Calculated properties

perovskite cadmium titanium oxide (Pnma) by DFT-r2SCAN -> cell length a 5.439 Å, unit-cell parameter b 7.641 Å, unit cell dimension c 5.322 Å, ρ 6.255 g/cm3, average distance from each atom to its closest neighbor 2.028 Å; vs lab value: a = 5.422, b = 7.62, c = 5.307 Å (295 K, neutron powder diffraction, on the paper's own axes), density = 6.5 g/cm³ (orthorhombic, 298 K)